Calculated properties

rhombohedral PaGdO₄ (No. 166) by HSE => calculated band gap 4.99 eV
triclinic C₁₆H₁₂O₁₀ (No. 2) by HSE => calculated band gap 3.66 eV
Cs2Ag2SrBr6 (C2/m) by HSE => calculated band gap 3.81 eV
tetragonal In₄TaHf (No. 123), +2% biaxial strain in the (001) plane, other dimensions held by rev-vdW-DF2 => calculated band gap 0.00 eV
orthorhombic CrScO₂Cl₂ (No. 25) by HSE => calculated band gap 3.55 eV
FeAlH3 (Cmcm) by r2SCAN+rVV10 => calculated band gap 0.31 eV
orthorhombic CoLiN (No. 31), +3% biaxial strain in the (010) plane by GGA-PBEsol => calculated band gap 0.00 eV
hexagonal SiO₂ (silicon dioxide) (No. 182), +2.25% shear strain between [11-20] and [1-100] by TPSSh => calculated band gap 6.81 eV [experimental value: unstrained SiO2 (amorphous, fused silica): band gap = 9.0 eV (298 K)]
C20H36Sn2 (P-1) by HSE => calculated band gap 3.24 eV
tetragonal AgCuRu₂Mg₄ (No. 123), 3 + 3 superlattice by HSE => calculated band gap 0.00 eV
trigonal MoVSSe₃ (No. 156) by LAK (remark: doubtful: the gap is so narrow that the bands may be crossed or inverted) => calculated band gap 0.13 eV
tetragonal Al₄Au₄Mg₅ (No. 87) by r²SCAN => calculated band gap 0.00 eV
Eu2MgZnAl6 (C222), +3% biaxial strain in the (100) plane by HISS => calculated band gap 0.00 eV
(112̄0)-oriented trigonal PtBaTeO₆ surface (No. 149), 5.3 Å film by HSE (remark: doubtful: the cells may differ in a second way, such as a distortion that only some of them made, so their differences needn't come from the stated change) => calculated band gap 1.56 eV
orthorhombic ZnY₂S₄ (No. 62) by HSE => calculated band gap 3.38 eV
monoclinic Cs₂PdSe₂O₆ (No. 12) by HSE => calculated band gap 3.39 eV
Be2I3Cl (Cm) by HSE => calculated band gap 5.23 eV
monoclinic PtO₇N₂ (No. 14) by r2SCAN+rVV10 => calculated band gap 2.10 eV
cubic zirconium tungstate (No. 198) by r²SCAN => calculated band gap 4.16 eV [experimental value: optical gap = 4.0 eV (at an unstated temperature)]
tetragonal IrFeLaSi₂ (No. 119) by r²SCAN => calculated band gap 0.00 eV
Y3Rh2ZnAu2 (Ama2) by BEEF-vdW => calculated band gap 0.00 eV
orthorhombic Bi₃LuO₄Cl₄ (No. 38) by r2SCAN+rVV10 => calculated band gap 3.25 eV
triclinic C₈H₂₂CeCl₃O₃ (No. 2) by HSE => calculated band gap 4.65 eV
Ta2Ni9Ga (P4/mmm) by r²SCAN => calculated band gap 0.00 eV